Simulation summary

DFT (r2SCAN) gives the Pt-Au-Zn compound Pt3AuZn8 in I4/mmm a Pt-5d N(EF) per eV per Pt atom of 0.15, an Au-5d N(EF) per eV per Au atom of 0.043 and a Zn-3d N(EF) per eV per Zn atom of 0.008. DFT (r2SCAN) predicts that the Mn-Fe-Ni compound MnFeNi6 in P4/mmm has an Im ε_inter at ħω = 3 eV of 16 and an Im ε_inter at ħω = 5 eV of 5.1. DFT (r2SCAN) predicts that the La-Ru compound La5Ru in C2/m has an elastic constant C46 of -5.5 GPa. DFT (r2SCAN) gives the yttrium platinum aluminum silicide Y2Pt4AlSi3 in P-4m2 an Y-4d N(EF) per eV per Y atom of 0.71, a Pt-5d N(EF) per eV per Pt atom of 0.36, an Al-3p N(EF) per eV per Al atom of 0.35 and a Si-3p N(EF) per eV per Si atom of 0.36. r2SCAN+rVV10 gives Ba4TiP4 in P-43n (at 600 K) a κL of 1.1 W m-1 K-1, a lattice thermal conductivity without isotope scattering of 1.1 W m-1 K-1, a lattice thermal conductivity at a crystallite size of 100 nm of 0.76 W m-1 K-1, a lattice thermal diffusivity (D_lat) of 0.83 mm²/s, a volumetric heat capacity at constant volume of 1.28 MJ/(m³ K) and a specific-heat-weighted anharmonic phonon linewidth in percent of frequency of 6.2. DFT (r2SCAN) predicts that IrPSb in P21/c (at 300 K) has a median free path of the heat carriers of 180 nm, a median group velocity of heat-carrying phonons of 2.8 km s⁻¹ and a median heat-carrier lifetime of 59 ps. r2SCAN+rVV10 predicts that amorphous Ge22Sb20S39Se19 (remark: a learned potential made the glass) has a density of 4.067 g/cm3, a Young's modulus of 22.504 GPa, a mean coordination number of 2.660, a mean nearest-neighbour bond distance of 2.425 Å and a formation energy per atom (E_form) of -0.202 eV atom⁻¹. PET-OMat-S (machine-learned potential) predicts that the manganese mercury sulfide Mn5Hg3S8 in P3m1 (remark: not the ground state) has a V/N of 24.0 Å3/atom. DFT (r2SCAN) gives alpha-cristobalite SiO2 in P41212 (remark: without LO-TO splitting) a highest optical phonon frequency at Γ of 1199 1/cm. Experiment gives SiO2 (P41212) a highest zone-centre phonon of 1196 cm⁻¹ (powder, infrared spectroscopy). DFT (r2SCAN) predicts that the Au-Ga-Sn compound Au4Ga2Sn in Cmmm has a principal component of the electric field gradient at the gallium site of -9.21 ×10²¹ V/m², a (Vxx − Vyy)/Vzz at the Ga site of 0.37, a magnitude of e²qQ/h at the Ga site of 38.1 MHz, a highest Ga NQR frequency of 19.5 MHz, a principal component of the electric field gradient at the tin site of -4.56 ×10²¹ V/m² and a (Vxx − Vyy)/Vzz at the Sn site of 0.75. hybrid DFT (HSE06) gives a (100) film of TiTaSi (about 11 Å thick (on the ordered crystal's own axes), with Hf for the outermost Ti) a WF of 4.04 eV. r2SCAN+rVV10 predicts that Cs2Cu2HfTe4 in C222 has a number of 5p electrons per cesium atom in filled states of 6.0, a mean energy of the filled cesium 5p states measured from the valence band edge of -8.87 eV, a number of 3d electrons per copper atom in filled states of 9.8, a mean energy of the filled copper 3d states measured from the valence band edge of -1.94 eV, a number of 5d electrons per hafnium atom in filled states of 3.0 and a number of 5s electrons per tellurium atom in filled states of 1.8. DFT (PBEsol) predicts that the Fe-Ni compound Fe15Ni17 in R-3m has a density of 8.83 g/cm3, a decomposition energy ΔEd (compound minus competing phases) of 82 meV per atom and a total DOS at the Fermi energy of 1.07 per eV per atom. r2SCAN+rVV10 gives the lithium scandium bromide Li3ScBr6 in C2 a mean Bader atomic volume of lithium of 3.8 Å3, a mean Bader atomic volume of scandium of 10.2 Å3 and a mean Bader atomic volume of bromine of 36.7 Å3. DFT (r2SCAN) predicts that the (221) surface plane of Zr-Ni-Rh compound ZrNi2Rh in Cmcm has a WF of 4.27 eV. DFT (r2SCAN) predicts that the V-Fe-Sn compound V5Fe6Sn in Immm has a magnitude of the Fe spin magnetic moment with spin-orbit coupling of 2.41 μ_B and a total spin moment (SOC included) of 6.01 μB per formula unit. DFT (r2SCAN) predicts that the Nb-Al compound Nb5Al3 in I4/mcm has a bulk modulus K of 164 GPa. r2SCAN+rVV10 gives the sodium bismuth uranium selenide NaBi2USe6 in R3 an ab-plane effective electron mass of 6.5 m₀ and a c-axis electron effective mass of 6.5 m₀. DFT (PBEsol) predicts that AmOCl in P4/nmm (+0.75% uniaxial strain along [110]) (remark: doubtful) has a DOS within ~0.2 eV of EF of 1.583 states/eV per atom and a degree of spin polarisation around EF of 100 %. r2SCAN+rVV10 predicts that the palladium platinum selenide Pd3PtSe8 in R-3m has a formation energy of -0.32 eV atom⁻¹. PET-MAD-S 1.6 (machine-learned potential) predicts that Ga2PoSe4 in I4/m has a lowest ω_opt(Γ) (< 0 if imaginary) of 81.08 1/cm. DFT (r2SCAN) predicts that β-B2O3 in Cmc21 has a density of 3.10 g/cm3 and a cohesion energy of 6.71 eV atom⁻¹. Experiment gives it a density of 3.11 g/cm³ (B2O3-II). Experiment gives B2O3 (phase not stated) a cohesive energy of 6.467 eV per atom (heats of formation). r2SCAN+rVV10 shifted to the HSE06 gap gives the thallium thulium bismuth sulfide Tl4TmBi3S8 in R-3m a n(E ⊥ c) at 589 nm of 3.92 and a n (E ∥ c, λ = 589 nm) of 4.12. DFT (r2SCAN) gives the barium molybdenum oxide BaMoO4 in I41/amd a vibrational contribution to the free energy at 50 K of 62 meV per atom, a vibrational contribution to the free energy at 100 K of 59 meV per atom, a vibrational contribution to the free energy at 200 K of 44 meV per atom, a vibrational contribution to the free energy at 298 K of 20 meV per atom, a vibrational contribution to the free energy at 600 K of -88 meV per atom and a vibrational contribution to the free energy at 1000 K of -286 meV per atom. DFT (r2SCAN) gives the Zr-Nb-Mn compound ZrNbMn4 in C2/m a shear modulus of elasticity of 89.6 GPa, a Young's modulus of 203 GPa, a Poisson ratio (ν) of 0.13, a density of 7.16 g/cm3, a bulk modulus B of 92.4 GPa and an A^U of 0.06. DFT (r2SCAN) predicts that the Rh-Zn-Ga compound RhZn2Ga in P63/mmc has an average net Bader charge per Rh atom of -1.02 e, an average net Bader charge per Zn atom of 0.31 e and an average net Bader charge per Ga atom of 0.41 e. DFT (r2SCAN) gives ClCuIn2S3 in R-3m a mean Bader atomic volume of copper of 15.1 Å3, a mean Bader atomic volume of indium of 15.1 Å3, a mean Bader atomic volume of sulfur of 26.2 Å3 and a mean Bader atomic volume of chlorine of 27.9 Å3. r2SCAN+rVV10 predicts that C20H22CuN4O8 in P-1 has a Curie–Weiss θ of 0.005 K. r2SCAN+rVV10 predicts that CaLaAgTeSe2 in Cmcm has a shortest Ag–Se bond length of 2.62 Å, a shortest Ag–Te bond length of 2.78 Å, a shortest La–Se bond length of 3.01 Å and a shortest Ca–Se bond length of 3.09 Å. r2SCAN+rVV10 gives LiBaNpSe3 in Cmcm a net magnetization of 0.28 T. hybrid DFT (HSE06) gives Mn on the Sn site in cubic BaO3Sn in Pm-3m a FWHM at room temperature of the luminescence from hole capture by a centre of charge -1 of 0.63 eV. r2SCAN+rVV10 gives elpasolite Cl6Cs2KTb (remark: has imaginary modes) a most negative vibrational frequency of the lattice of -43 1/cm, a largest phonon frequency in the Brillouin zone of 308 1/cm and a highest LO phonon frequency at Γ of 300 1/cm.